Calculated properties

r²SCAN gives Y2CoCuSn2 (P21/m) a shear modulus μ of 52 GPa and a Young's modulus of 128 GPa. r²SCAN gives YO2 (P-1) an average Bader charge of Y of 2.22 e and an average Bader charge of O of -1.11 e. r²SCAN gives ordered Zr0.25Ti0.75Co (P4/mmm) a shear modulus μ of 77.7 GPa, a Young's modulus of 199 GPa, a Poisson coefficient of 0.28, a crystal density of 6.90 g/cm^3, a bulk modulus of 150 GPa and an A_U of 0.01. r²SCAN + SOC predicts that In6Se7 (P21/m) (remark: The undoped crystal's own electrons and holes change the coefficient by 10 μV/K or more up to 10¹⁹ per cm³ at 300 K, up to 10¹⁹ at 600 K and up to 10²⁰ at 900 K, and the second set's often at heavier doping and lower temperature too. Those values, of which some even have their sign reversed, hang on the gap, and on giving electrons and holes the same relaxation time. r2SCAN usually makes a gap too narrow. HSE06 gives these bands a gap of 0.30 eV) has an intrinsic conductivity per unit relaxation time (σ/τ) at T = 300 K of 0.23 ×10¹⁸ per Ω m s, an intrinsic conductivity per unit relaxation time (σ/τ) at T = 600 K of 1.1 ×10¹⁸ per Ω m s and an intrinsic conductivity per unit relaxation time (σ/τ) at T = 900 K of 2.6 ×10¹⁸ per Ω m s. strained cells' levels (r²SCAN, without spin-orbit coupling) gives AgCuSiTe3 (Cc) (temperature: 600, bands: hse06, carriers: holes, doping: 19) a hole deformation potential Ξ_h of 2.5 eV. r²SCAN+U gives CsGeVF6 (P1) a nearest-neighbour V–F distance of 1.82 Å, a nearest-neighbour Ge–F distance of 1.92 Å and a nearest-neighbour Cs–F distance of 2.95 Å. HSE06 predicts that a random alloy of Mg0.364Hg0.636S (F-43m) has a calculated E_g (with SOC) of 1.49 eV and a calculated band gap bowing parameter of 1.54 eV. Experiment gives ZnIn2Te4 (I-4) a band gap of 1.4 eV (roughly, a direct gap, at an unstated temperature, by optical absorption). DD-r²SCANH with spin-orbit coupling gives defect chalcopyrite ZnIn2Te4 (r2SCAN+rVV10 optimized structure) a calculated band-gap energy of 1.6 eV. r²SCAN+U predicts that Cu2Mg(PO4)2 (C2) has a maximum integrated spin magnetization within an atomic sphere of 0.76 μB. r²SCAN+U predicts that SrMg14FeO16 (Pmmm) has a stiffness coefficient c11 of 271 GPa, a stiffness coefficient c12 of 91.2 GPa, a stiffness coefficient c13 of 84.3 GPa, a stiffness coefficient c22 of 299 GPa, a stiffness coefficient c23 of 96.7 GPa and a stiffness coefficient c33 of 285 GPa. r²SCAN predicts that ScZr5 (Amm2) has a volume-normalised absorption cross-section of a small spherical particle in water over 400–700 nm of 12 μm²/μm³ and a volume-normalised absorption cross-section of a small spherical particle in water over 700–1350 nm of 4.1 μm²/μm³. SCAN0 gives AgAlGeS4 (I-4) (+1% uniaxial strain parallel to [001]) a calculated minimum direct band gap of 4.297 eV and a median photon energy hν for optical transitions of 7.848 eV. r²SCAN predicts that a dilute Ga solute in ThCr2Si2-type BaRu2As2 (I4/mmm) (remark: it replaces As) has an enthalpy of solution at saturation of 0.69 eV and a volume change of the host lattice of 1.9 Å³ per solute atom. r²SCAN+rVV10 predicts that the ML PtTe2/TaN(110) interface (remark: the sheet didn't stay whole) has an unrelaxed work of separation W_sep of 1.735 J m-2, an interfacial separation d_int of 2.604 Å, a contact work function of 4.268 eV and a vacuum-level shift ΔE_vac upon sheet adsorption of 0.306 eV. In experiments on undoped LiNb0.25Ta0.75O3 (alloy, R3c), the band gap is 4.18 eV (diffuse reflectance). HSE06 gives a random alloy of LiTa0.75Nb0.25O3 (R3c) a calculated E_g (with SOC) of 5.13 eV, a calculated minimum direct band gap of 5.19 eV, a calculated band gap bowing parameter of 0.93 eV and a bowing parameter with spin-orbit coupling of 0.70 eV. r²SCAN predicts that LiAcTh2N4 (Cmcm) has an average atomic basin volume of lithium from Bader analysis of 2.9 Å³, an average atomic basin volume of actinium from Bader analysis of 23.7 Å³, an average atomic basin volume of thorium from Bader analysis of 18.9 Å³ and an average atomic basin volume of nitrogen from Bader analysis of 16.9 Å³. r²SCAN+U gives a random alloy of Ge0.875V0.125O2 (P42/mnm) a ⟨d_NN(V–O)⟩ of 1.91 Å and a ⟨d_NN(Ge–O)⟩ of 1.89 Å. HSE06 + SOC predicts that electrons in Cu2HgSnTe2Se2 (C2) has a Seebeck coefficient S at T = 300 K and doping concentration 1e+18 cm⁻³ of -143 μV/K, a Seebeck coefficient S at T = 300 K and doping concentration 1e+19 cm⁻³ of -77 μV/K and a Seebeck coefficient S at T = 300 K and doping concentration 1e+20 cm⁻³ of -47 μV/K. r²SCAN+rVV10 gives Cs3Ho2TmSe6 (C2/m) (remark: 4f levels left out) a ΔE_hull of 2 meV/atom and a crystal density of 6.07 g/cm^3. When CuAlS2 (I-42d) is measured, the bulk modulus is 94 GPa (chalcopyrite) and the volume is 18.57 Å³/atom (diffraction). AFQMC on the volume (with the RPA's size correction) gives chalcopyrite CuAlS2 a bulk modulus K calculated with AFQMC of 83.8 GPa, an AFQMC atomic volume of 18.49 Å³/atom and a relative AFQMC correction to the equilibrium volume of 0.7 %. PBEsol gives Ti2Nb2N3 (I4/mmm) a ΔE_f of -1.5 eV atom⁻¹. r²SCAN gives BaAu4Sn12 (Im-3) a real relative permittivity (n² − k²) at 633 nm of -10 and an imaginary part of the relative permittivity at 633 nm of 32. r²SCAN + SOC gives holes in Ba3Hf2O5S2 (I4/mmm) a (PF/τ)_max (300 K) of 38 ×10¹⁰ W/(m K² s), a (PF/τ)_max (600 K) of 71 ×10¹⁰ W/(m K² s) and a (PF/τ)_max (900 K) of 88 ×10¹⁰ W/(m K² s). the Bethe-Salpeter equation for an X-ray absorption spectrum (on r²SCAN's bands) gives K2CuP (Cmcm) a BSE absorption cross-section at the first P K-edge peak of 0.22 Mb. HSE06 predicts that InAl5P2Sb4 (Cm) has a calculated largest E_g near the Fermi energy of 0.991 eV and a calculated HOMO-LUMO energy gap ΔE_HL of 0.991 eV. r²SCAN+rVV10 with HSE06 band edges predicts that Sr2TiO4(001) on top of InP(100) has a hole barrier from Sr2TiO4 into InP of -2.32 eV and an electron barrier from InP into Sr2TiO4 of -0.17 eV. HSE06 gives Ca3N4 (P-1) a calculated band-gap energy of 1.2 eV. PET-OMat-S (machine-learned potential) gives TlSbSe2 (R-3m) a VRH shear modulus G of 17.95 GPa, a Hill-averaged Young's modulus of 46.15 GPa, a C11 of 61.36 GPa, a C12 of 18.61 GPa, a C13 of 27.91 GPa and a C33 of 50.89 GPa. r²SCAN+rVV10 with HSE06 band edges predicts that a vacant selenium site in YPSe3S (P-1) (Wyck. 2i, x/a = 0.12, y/b = 0.53, z/c = 0.77) (remark: further charges may be stable) has an unpaired-spin count for q = +2 of 0.00, an unpaired-spin count for q = +1 of 1 and an unpaired-spin count for q = 0 of 0.00. r²SCAN predicts that fergusonite LaNbO4 (C2/c) (strained +2.25% in shear between [100] and [010]) (remark: doubtful) has a CBM effective mass of 1.33 m0. r²SCAN gives CsRbAu2F8 (Imm2) a mean high-frequency relative permittivity of 2.478 and a static refractive index n(0) averaged over directions of 1.574. r²SCAN predicts that SrGeS2 (Pmc21) (temp. 600 K) has a cubic-to-harmonic force ratio in percent at classical thermal displacements of 29, a 100 × τ_4ph⁻¹/τ_total⁻¹ for heat-carrying modes of 12 and a coherence contribution to lattice thermal conductivity in percent of 17.